According to HSE06 hybrid DFT, tetragonal CsCuGeSe3 (No. 90) has an E_f of -0.67 eV atom⁻¹.

According to r2SCAN meta-GGA, monoclinic Hf2ZnP (No. 11) has an elastic constant C46 of 30.2 GPa.

According to vdW-DF-cx, MnGeO3 (Cmcm) (remark: not the ground state) has a magnetic moment of 1.00 Bohr magnetons per atom.

At the r2SCAN shifted to the HSE06 gap level, orthorhombic RbH3Te (No. 58) shows a computed energy difference ΔE (absorption onset minus band gap) of 0.27 eV, a direct-transition absorption onset at α = 10 × 10⁴ cm⁻¹ of 3.47 eV, an α_dir(589 nm) of 1.6 per μm and an ideal solar cell efficiency η (thickness L = 0.5 μm, direct absorption) of 16.7 %.

According to HSE06 hybrid DFT, an Ag atom occupying a Zn lattice site complexed with a vacant S site in sphalerite (zinc monosulfide) has a (1+/1-) charge transition level above the VBM of 1.55 eV and a (1+/1-) charge transition level below the CBM of 1.82 eV.

At the DFT (PBEsol) level, tetragonal ZrAgGe2 (No. 129) shows a c33 of 174.1 GPa, a c44 of 74.30 GPa, a Hill-averaged Poisson ratio of 0.263, a polycrystalline longitudinal sound velocity of 5.118 km s⁻¹, a transverse wave speed cT in a polycrystalline solid of 2.901 km s⁻¹ and a Debye characteristic temperature from elastic data of 369.6 K.

According to PET-MAD-S 1.6 (machine-learned potential), osbornite (titanium(III) nitride) (+2% equibiaxial strain in (111)) has a mean atomic volume of 9.8 Å^3/atom. In experiments on unstrained TiN (Fm-3m), the volume is 9.51 Å³/atom (diffraction).

At the r2SCAN+rVV10 level, monoclinic Ta2WTe6 (No. 12) shows a per-atom electron population of the occupied Ta(5d) states of 4.1, a mean energy of the filled tantalum 5d states measured from the Fermi level of -2.74 eV, a per-atom electron population of the occupied W(5d) states of 5.2, a mean energy of the filled tungsten 5d states measured from the Fermi level of -2.49 eV, a per-atom electron population of the occupied Te(5s) states of 1.8 and a mean energy of the filled tellurium 5s states measured from the Fermi level of -11.55 eV.